Calculated properties

At the r²SCAN level, ordered Sn₀.₅Si₀.₅PO₄ [C2/m] shows an average atomic basin volume of tin from Bader analysis of 20.0 Å3, an average atomic basin volume of silicon from Bader analysis of 2.4 Å3, an average atomic basin volume of phosphorus from Bader analysis of 2.8 Å3 and an average atomic basin volume of oxygen from Bader analysis of 14.0 Å3.
According to HSE06 + spin-orbit coupling, CB electrons in Cu2 Hg1 Se1 Sn1 Te3 [Cm] has a highest power factor normalised by the relaxation time at room temperature of 2.4 ×10¹⁰ W/(m K² s), a highest power factor normalised by the relaxation time at 600 K of 8.4 ×10¹⁰ W/(m K² s) and a highest power factor normalised by the relaxation time at 900 K of 17 ×10¹⁰ W/(m K² s).
According to r²SCAN, Mg2PdPt6 [P42/mnm] has an average atomic basin volume of magnesium from Bader analysis of 5.0 Å3, an average atomic basin volume of palladium from Bader analysis of 16.9 Å3 and an average atomic basin volume of platinum from Bader analysis of 18.4 Å3.
According to HISS, SnO₂ (tin(IV) oxide) [C2/m] has a theoretical minimum direct band gap of 4.680 eV. As measured, SnO2 (rutile, P42/mnm) has a band gap of 3.8 eV (powder, UV-vis-NIR diffuse reflectance).
According to r2SCAN with HSE06 band edges, O vacancy in In4Sn3O12 [P1] (site 1a at 0.57 0.1 0.46, in the growth that favours it most) (remark: further charges may be stable) has a defect formation energy at mid-gap of -2.00 eV.
According to PET-OMat-S (machine-learned potential), Hf2 P2 Pd1 Ru1 [P4̄m2] has a bulk modulus B0 of 142 GPa.
At the r2SCAN+U level, the (11-20) surface of Mn3WO6 [R-3] (ending in half a plane of Mn over 2 O) shows a m_loc of the uppermost Mn sites of 3.77 μ_B.
At the rVV10 level, C15 TaV2 [Fd-3m] shows an effective isotropic shear modulus μ of 37.2 GPa, an E_iso of 105 GPa, an orientation-averaged Poisson's ratio of 0.412, a c11 of 260 GPa, a c12 of 168 GPa and a c13 of 168 GPa. Experimentally, it has a shear modulus of 47.8 GPa (10 K, resonant ultrasound spectroscopy) and a Poisson's ratio of 0.375 (300 K, resonant ultrasound spectroscopy). Experimentally, TaV2 (alloy, Im-3m) has a Young's modulus of 143.8 GPa (295 K, resonant ultrasound spectroscopy).
According to vdW-DF2, Ba2 O6 Sn1 Ti1 [P4/mmm] (P4/mmm ordered phase, 67% dissimilar pairs) (remark: doubtful: it includes the strain energy of another functional's geometry) has a total-energy difference E − E(ordered Fm3̄m) of 10.63 meV per atom.
At the r²SCAN level, KLuP₂O₇ (potassium lutetium pyrophosphate) [P2₁/c] (at a temperature of 300 K) shows a frequency at which the normalised accumulated lattice thermal conductivity reaches 50% of 41 cm-1 and a frequency at which the normalised accumulated lattice thermal conductivity reaches 90% of 334 cm-1.
At the r²SCAN level, ordered Na₀.₅Li₁.₅BeS₂ [Cm] (4 GPa) shows a V/N of 14.6 Å³ per atom.
According to r²SCAN, Cu4 Eu1 Sn2 [I4/mcm] has a net spin moment of 1.00 μB per atom.
At the r2SCAN+U level, K2BaFeO4 [I-4] shows a principal component of the electric field gradient at the oxygen site of -7.07 ×10²¹ V/m², an asymmetry parameter η of the O EFG tensor of 0.85, a size of the O NMR quadrupolar coupling CQ of 4.38 MHz and a highest NQR transition frequency for O of 1.19 MHz.
According to r²SCAN, Nb1 O4 Si1 [I4₁/amd] has a site-averaged Nb spin moment (incl. induced contributions) of 1 μ_B.
At the r²SCAN level, O6 Rh1 Sr3 Tb1 [R3̄c] (at a temperature of 600 K) shows a Λ_median of heat-carrying phonons of 13 nm, a median group velocity of heat-carrying phonons of 2.9 km s⁻¹ and a median relaxation time τ of the heat carriers of 3.8 ps.
At the r²SCAN level, H8 K1 La1 N4 [C2/c] shows a per-atom electron population of the occupied K(3p) states of 6.0, a normalized first moment of the occupied K 3p projected density of states about the VBM of -12.74 eV, a per-atom electron population of the occupied La(5d) states of 1.2, a normalized first moment of the occupied La 5d projected density of states about the VBM of -2.22 eV, a per-atom electron population of the occupied La(4f) states of 0.2 and a normalized first moment of the occupied La 4f projected density of states about the VBM of -1.22 eV.